{"compound": "rock-salt AgBr", "method": "DFT (r2SCAN)", "direction-averaged CLTE at 300 K [ppm/K]": 29.89, "Grüneisen parameter at 300 K": 2.432, "constant-pressure heat capacity (Cp) at 300 K [J/(mol K)]": 52.48, "absolute entropy at 298.15 K [J/(mol K)]": 105.34, "observed": "linear thermal expansion coefficient 35 10⁻⁶/K (cubic, 350 K), Grüneisen parameter 2.354 (rock salt, 298 K), heat capacity 52.52 J/(mol K) (rock salt, single crystal, 300 K), standard entropy 107.1 J/(mol K) (298.15 K, evaluated compilation)"}
{"compound": "Ba2Cd2O2TeSe", "space_group": "P3m1", "method": "r²SCAN+rVV10", "vib. entropy (50 K) [J/(mol K)]": 52.8, "vib. entropy (100 K) [J/(mol K)]": 128.0, "vib. entropy (200 K) [J/(mol K)]": 236.0, "vib. entropy (298 K) [J/(mol K)]": 308.0, "vib. entropy (600 K) [J/(mol K)]": 442.4, "vib. entropy (1000 K) [J/(mol K)]": 543.2}
{"compound": "CoCu2Ni9", "space_group": "P4/mmm", "method": "DFT (r2SCAN)", "hull distance [meV/atom]": 38, "crystal binding energy relative to isolated atoms [eV/atom]": 4.50, "density of states at the Fermi energy [per eV per atom]": 0.87, "bare electronic specific heat coefficient γ [mJ/(mol K²)]": 24.7, "crystallographic density Dx [g/cm³]": 9.28}
{"compound": "GeOsZr", "space_group": "P-62m", "method": "DFT (r2SCAN)", "hull distance [meV/atom]": 21, "crystal binding energy relative to isolated atoms [eV/atom]": 6.58, "density of states at the Fermi energy [per eV per atom]": 0.44, "bare electronic specific heat coefficient γ [mJ/(mol K²)]": 3.15, "crystallographic density Dx [g/cm³]": 11.79, "ΔHf (incl. SOC) [eV/atom]": -0.678}
{"compound": "zinc-blende InP", "space_group": "F-43m", "method": "r²SCAN+rVV10", "V(300 K) [Å³/atom]": 25.63, "mass density at 300 K [g/cm³]": 4.72, "static bulk modulus [GPa]": 71, "0 K bulk modulus [GPa]": 70, "300 K bulk modulus [GPa]": 69, "Cp(300 K) [J/(mol K)]": 45.2, "observed": "volume 25.03 Å³/atom (diffraction), density 4.787 g/cm³ (300 K), bulk modulus 72 GPa (zincblende), heat capacity 45.44 J/(mol K) (cubic)"}
{"compound": "GaRu4Ti5", "space_group": "P4/mmm", "method": "DFT (r2SCAN)", "hull distance [meV/atom]": 34, "crystal binding energy relative to isolated atoms [eV/atom]": 5.89, "density of states at the Fermi energy [per eV per atom]": 0.40, "bare electronic specific heat coefficient γ [mJ/(mol K²)]": 9.3, "crystallographic density Dx [g/cm³]": 8.11}
{"compound": "CaMgSe2", "space_group": "R-3m", "method": "DFT (r2SCAN)", "absolute entropy at 298.15 K [J/(mol K)]": 134.48}
{"compound": "AgBaMgPt", "space_group": "R3m", "method": "DFT (r2SCAN)", "hull distance [meV/atom]": 62, "crystal binding energy relative to isolated atoms [eV/atom]": 3.64, "density of states at the Fermi energy [per eV per atom]": 0.31, "bare electronic specific heat coefficient γ [mJ/(mol K²)]": 2.88, "crystallographic density Dx [g/cm³]": 7.36, "ΔHf (incl. SOC) [eV/atom]": -0.537}
{"compound": "CaIr2Si2", "space_group": "I4/mmm", "method": "DFT (r2SCAN)", "hull distance [meV/atom]": 0.0, "crystal binding energy relative to isolated atoms [eV/atom]": 6.16, "density of states at the Fermi energy [per eV per atom]": 0.25, "bare electronic specific heat coefficient γ [mJ/(mol K²)]": 3.00, "crystallographic density Dx [g/cm³]": 9.58, "ΔHf (incl. SOC) [eV/atom]": -1.001}
{"compound": "Co2Hf3Ni", "space_group": "Cmmm", "method": "DFT (r2SCAN)", "hull distance [meV/atom]": 61, "crystal binding energy relative to isolated atoms [eV/atom]": 5.91, "density of states at the Fermi energy [per eV per atom]": 0.61, "bare electronic specific heat coefficient γ [mJ/(mol K²)]": 8.64, "crystallographic density Dx [g/cm³]": 12.41, "ΔHf (incl. SOC) [eV/atom]": -0.391}
{"compound": "AuCsS3", "space_group": "C2/c", "method": "r²SCAN+rVV10", "constant-volume heat capacity at 50 K [J/(mol K)]": 56.5, "constant-volume heat capacity at 100 K [J/(mol K)]": 81.5, "constant-volume heat capacity at 200 K [J/(mol K)]": 105.5, "constant-volume heat capacity at 298 K [J/(mol K)]": 114.5, "constant-volume heat capacity at 600 K [J/(mol K)]": 122.0, "constant-volume heat capacity at 1000 K [J/(mol K)]": 123.5}
{"compound": "Ag3Cl2F6Pu", "space_group": "P-1", "method": "DFT (r2SCAN)", "hull distance [meV/atom]": 72, "crystal binding energy relative to isolated atoms [eV/atom]": 3.75, "density of states at the Fermi energy [per eV per atom]": 0.31, "bare electronic specific heat coefficient γ [mJ/(mol K²)]": 8.6, "crystallographic density Dx [g/cm³]": 5.65, "ΔHf (incl. SOC) [eV/atom]": -2.122}